Calculated properties

Q: What does r²SCAN give for Tl2LiMnH6 (space group No. 164)?
A: The calculated energy band gap is 0.2 eV.

Task: estimate the HSE06 result for AgCuAl2S4 (space group No. 121).
Answer: calculated energy band gap 2.6 eV

Task: estimate the HSE06 result for cobalt manganite (space group No. 141).
Answer: calculated energy band gap 2.7 eV

Task: estimate the r²SCAN result for Ag4In3 (space group No. 139).
Answer: calculated energy band gap 0.0 eV

Q: What does r²SCAN give for Pd2Pt2Au3 (space group No. 12)?
A: The calculated energy band gap is 0.0 eV.

Task: estimate the HSE06 result for FrNiNbO2F4 (space group No. 5).
Answer: calculated energy band gap 4.6 eV

Task: estimate the HSE06 result for Ti6Al2C (space group No. 225).
Answer: calculated energy band gap 0.0 eV

Task: estimate the HSE06 with spin-orbit coupling result for YSbS3 (space group No. 14).
Answer: calculated energy band gap 1.9 eV

Task: estimate the r²SCAN result for La3Al (space group No. 59).
Answer: calculated energy band gap 0.0 eV
Measurements on La3Al (P63/mmc) find a band gap of 0 eV (a metal, no gap).

Q: What does HSE06 give for Ce3WO6Cl3 (space group No. 176)?
A: The calculated energy band gap is 2.9 eV.

Q: What does r²SCAN give for Rb3CaF6 (space group No. 2)?
A: The calculated energy band gap is 0.9 eV.

Q: What does WC give for ZnSiAsP (space group No. 24)?
A: The calculated energy band gap is 1.1 eV.

Q: What does LDA give for the (110) surface of VW2GeSi5 (space group No. 107) (6.8 Å thick film)?
A: The calculated energy band gap is 0.0 eV.

Q: What does rev-vdW-DF2 give for ordered AlSI0.5Br0.5 (space group No. 8)?
A: The calculated energy band gap is 1.7 eV.

Q: What does DD-r2SCANH give for CuAu-ordered In0.5Ga0.5P (space group No. 115) (+1% strain along [001], no Poisson relaxation)?
A: The calculated energy band gap is 1.7 eV.
When unstrained In0.5Ga0.5P (alloy, F-43m) is measured, the band gap is 1.9 eV (295 K).

Task: estimate the MN15 result for ordered In0.25Ga0.75Te0.75S0.25 (space group No. 156) ((0001) plane strained biaxially by +1%).
Answer: calculated energy band gap 2.2 eV

Task: estimate the TPSS result for TaCu5 (space group No. 189) (under uniaxial strain of +3% in the [0001] direction).
Answer: calculated energy band gap 0.0 eV

Q: What does r²SCAN give for Zn3Al (space group R-3m)?
A: The calculated energy band gap is 0.0 eV.

Task: estimate the revPBE0 result for Cs2Ga2Bi2O (space group No. 12).
Answer: calculated energy band gap 1.3 eV

Task: estimate the r2SCAN+rVV10 result for Rb2AgSbS4 (space group No. 14).
Answer: calculated energy band gap 1.9 eV

Q: What does r²SCAN give for Na4GaCl5 (space group No. 12)?
A: The calculated energy band gap is 4.0 eV.

Task: estimate the HSE06 result for the (11-20) surface of BaPd2Ge (space group No. 194) (6.6 Å thick film).
Answer: calculated energy band gap 0.0 eV

Task: estimate the HSE06+D3(BJ) result for LiNCO (space group No. 63).
Answer: calculated energy band gap 5.9 eV

Task: estimate the HISS result for scandium digermanide (space group No. 63) ((001) plane strained biaxially by -2.4%).
Answer: calculated energy band gap 0.0 eV
In experiments on unstrained ScGe2 (Cmcm), the band gap is 0 eV (a metal, no gap).

Task: estimate the GW (G₀W₀@HSE06) result for Na2SrSnSe4 (space group No. 121).
Answer: calculated energy band gap 3.5 eV

Task: estimate the r²SCAN result for Ba2Sr3Au2 (space group C2/m).
Answer: calculated energy band gap 0.0 eV

Task: estimate the HSE06 result for RbTlOsF6 (space group P312).
Answer: calculated energy band gap 2.2 eV

Task: estimate the rev-vdW-DF2 result for ordered In0.25Ga0.75TlSe2 (space group No. 156).
Answer: calculated energy band gap 0.0 eV

Task: estimate the HSE06 result for CaY2Te4 (space group No. 74).
Answer: calculated energy band gap 1.2 eV

Task: estimate the HSE06 result for ordered NiMo0.5W0.5Ge2Si2 (space group No. 21) (lattice fixed to that of Ti2MoWGe4Si4).
Answer: calculated energy band gap 0.0 eV

Task: estimate the r²SCAN result for Ag2HfSiO5 (space group No. 62).
Answer: calculated energy band gap 1.7 eV

Q: What does evGW@r2SCAN give for 8H-zinc sulfide (space group No. 186) (initial space group P63mc)?
A: The calculated energy band gap is 3.9 eV.
In the lab, it shows a band gap of 3.83 eV (8H).